Simulation summary

Sr(NO3)2 in Pa-3 | PBEsol | bulk modulus B 35 GPa [measured: bulk modulus 33.66 GPa (293 K, from ultrasonic elastic constants)]
CsKRb2Br4F4 in Amm2 | HSE12s | calculated energy gap 3.66 eV